Calculated properties

compound; symmetry; case; method; remark; net magnetic moment [μB per atom]; measured
Cs2O7Zr3; P-42_1m, tetragonal; -; r2SCAN+rVV10; -; 0.0; -
B4Co4La; P4_2/n, tetragonal; -; DFT (PBE); -; 0.0; -
F6FeMn; P2/c, monoclinic; -; r2SCAN+U; -; 0.0; -
AsLiRhTi; F-43m, cubic; -; DFT (r2SCAN); -; 0.2; -
strontium oxide (SrO); P6_3/mmc, hexagonal; -; DFT (r2SCAN); -; 0.0; -
B7C9Ce4; Pmm2, orthorhombic; -; DFT (r2SCAN); -; 0.0; -
BeIrLu; P-6m2, hexagonal; -; DFT (r2SCAN); -; 0.0; -
C5H4O3N4; P1, triclinic; -; HSE06+D3; -; 0.0; -
Cs3ScGe3Cl12; R3m; -; r2SCAN+rVV10; -; 0.0; -
KNp2O6; P4/mmm; -; DFT (r2SCAN); -; 0.3; -
AsCs2F3Zr; P3m1, trigonal; -; DFT (r2SCAN); -; 0.0; -
Li2N7Zr5; R3m, rhombohedral; -; DFT (r2SCAN); -; 0.0; -
Ba4ClHN2; R-3m, rhombohedral; -; r2SCAN+rVV10; -; 0.0; -
As4U3; R-3m, rhombohedral; -; DFT (PBE); -; 0.0; As4U3 (I-43d): net moment 0.793 μB/atom (at 4 K, from the magnetisation, on a single crystal)
Ba2Ge2Ti; Ibam, orthorhombic; -; DFT (r2SCAN); -; 0.0; -
NdPdSi; P6_3/mmc, hexagonal; -; DFT (PBE); 4f moments left out; 0.0; -
AlN2NaZn; P2_1/m, monoclinic; -; r2SCANh; -; 0.0; -
cobalt aluminide (CoAl); Pm-3m, cubic; keeping the IrAl lattice; LAK; -; 0.4; -
NiPdO2; R-3m; -; DFT (r2SCAN); the magnetic order is undecided; 0.3; -
Mn3NZn; Pm-3m, cubic; -; DFT (PBE); -; 0.0; -
GaThZn; Immm, orthorhombic; -; r2SCAN+rVV10; -; 0.1; -
CaGeO8P2; C2/c, monoclinic; -; DFT (r2SCAN); -; 0.0; -
AuCuLa2Se4; Pma2, orthorhombic; -; r2SCAN+rVV10; -; 0.0; -
HfPdSi; Pnma, orthorhombic; -; DFT (r2SCAN); -; 0.0; -
ScNb3Ru4; Im-3m; -; DFT (r2SCAN); -; 0.0; -
rubidium hexafluoromanganate(IV) (Rb2MnF6); Fm-3m, cubic; -; r2SCAN+U; the magnetic order is undecided; 0.3; -
CdK4Pb2Zn; C2/m, monoclinic; -; r2SCAN+rVV10; -; 0.0; -
MnSe2Tl; I-4m2, tetragonal; -; DFT (r2SCAN); -; 1.0; -
H4InO4Rb; C2, monoclinic; -; DFT (PBEsol); -; 0.0; -
BrHg2I; I4mm, tetragonal; -; rev-vdW-DF2; -; 0.0; -
MoAs2Te2; P3m1; -; r2SCAN+D4; -; 0.0; -
MgRh2Sc; Fm-3m, cubic; -; DFT (PBEsol); -; 0.0; -